Values from experiment

formula, source, cell volume [Å³]
"Y2CdS4 (Fd-3m, 56 atoms per cell, experimental value from ICSD)", experimental, 1411
"Mg2Au (Pnma, Z = 36, diffraction)", experimental, 2051
"LiLaTi2O6 (alloy, P4/mmm, Z = 1, powder XRD)", experimental, 116.9
"AgPO3 (P21/c, Z = 8, 293 K, diffraction)", experimental, 529.5
"SrPd3O4 (Pm-3n, 16 atoms per cell, diffraction)", experimental, 197.7
"LiLaTi2O6 (alloy, P4/mmm, Z = 1, powder XRD)", experimental, 116.9
"LuMn6Sn6 (P6/mmm, 13 atoms per cell)", experimental, 236.2
"GdCuSe2ClO6 (P-1, 44 atoms per cell, diffraction)", experimental, 671.2